Simulation summary

Pt₆ZnGa in #225 by r2SCAN meta-GGA → resistivity at 300 K of a square wire 8 nm wide in r2SCAN 41.7 μΩ cm
TlFeO₃ in #194 by r2SCAN meta-GGA → density 8.19 g/cm³, energy above competing phases 28 meV/atom, cohesive energy 4.26 eV/atom
TaNbC in #164, 2 + 2 superlattice by GGA-PBE → density of states within about 0.4 eV of the Fermi level 0.394 states/eV per atom
In₂BP₂As in #119 by GGA-PBEsol → lowest optical phonon at the zone centre (negative if imaginary) 41.33 cm⁻¹
MgFeO(AsO4) in C2/c by PBE+U → net magnetic moment 0.0 μB per atom
In₂PN in #115 by DFT-LDA → volume 20 Å³ per atom
ordered Mg₀.₅Zn₀.₅Se in #156, -1.5% biaxial strain in the (0001) plane by GGA-PBEsol → strain normal to the (0001) plane 1.151 %
Na₂(NO₂)(NO₃) in #1 by GGA-PBEsol → density 2.06 g/cm³
TlBa₂TaO₆ in #225 by HSE06 hybrid DFT → formation energy -2.5 eV per atom
Hf₄CN₃ in #139 by MACE-MPA-0 (machine-learned potential) → bulk modulus 299 GPa
Fe₂O₃ in #156 by r²SCAN+U → largest atomic moment 3.96 μB [expt.: Fe2O3 (α, R-3c): ordered moment 4.9 μB (for Fe, 4.2 K)]
Ca₂AlBiO₆ in #225, at 6 GPa by r2SCAN meta-GGA (remark: doubtful) → calculated smallest direct gap 1.636 eV
AgAuCl2 in C2/m by HSE06 hybrid DFT → calculated least direct gap 3.69 eV
Cs₂TlInF₆ in #225 by r2SCAN meta-GGA → density 5.49 g/cm³, energy above competing phases -8 meV/atom, cohesive energy 3.88 eV/atom
NaBiSnS₄ in #62 by r2SCAN meta-GGA → density 4.74 g/cm³, energy above competing phases 41 meV/atom, cohesive energy 3.31 eV/atom
LaOSe in #142 by a Pourbaix diagram (r²SCAN+rVV10, with tabulated energies of ions and oxides) → largest share of its atoms other than O and H that dissolve or leave as gas at pH 7 from −0.7 to 0.7 V 100 %, volume of the solids with oxygen that it turns into where it is least stable at pH 7 from −0.7 to 0.7 V, over its own 0.0, largest driving force to decompose in water at pH 7 from −0.7 to 0.7 V 0.55 eV per atom
rhombohedral AgSbTe₂ by HSE06+D3 → volume 26 Å³ per atom [expt.: AgSbTe2 (P4/mmm): volume 27.91 Å³/atom (293 K, diffraction)]
YZrSCl₂ in #12 by r2SCAN meta-GGA → density 3.95 g/cm³, energy above competing phases 234 meV/atom, cohesive energy 5.04 eV/atom
Hf₂TaN₃ in #160 by r2SCAN meta-GGA → density 14.28 g/cm³, cohesive energy 7.50 eV/atom, states at Fermi level 0.036 per eV per atom
RbRh₂Ge₂ in #139 by r2SCAN meta-GGA → net magnetic moment 0.0 μB per atom
Li₂GaCrO₄ in #13, double counting: following, kelvin: 600 by PBEsol+DMFT at 600 K → magnetic ions' share of the states at the poorer edge of the gap by DMFT, taken as 0 if there is no gap or a wide band sets it 79 %, mean lasting moment of the Cr atoms by DMFT 2.9 μB
AlB₂N₂P in #156, -0.75% biaxial strain in the (0001) plane by GGA-PBE → energy relative to the unstrained cell 1.376 meV/atom, mean in-plane stress, positive in tension -3.166 GPa
Cs₂Pd in #194 by r²SCAN+rVV10 → volume 39 Å³ per atom
Rb₃I₂ in #155 by rev-vdW-DF2 → volume 60 Å³ per atom